First-principles data

Zn-Ga-Al compound Zn5GaAl6 (space group P2/m, no. 10) by r2SCAN => volume 15.5 A^3/atom
C2H7NO3S (space group P2_1/c, no. 14) by r2SCAN+rVV10 => volume 8.1 A^3/atom; vs experimental value: volume 8.68 Å³/atom (296 K, diffraction)
Ga4GeSb2Te (space group Cm, no. 8) by PBEsol => volume 27.7 A^3/atom
tantalum iridium oxide (TaIr3O8) (space group R-3, no. 148) by r2SCAN => volume 10.0 A^3/atom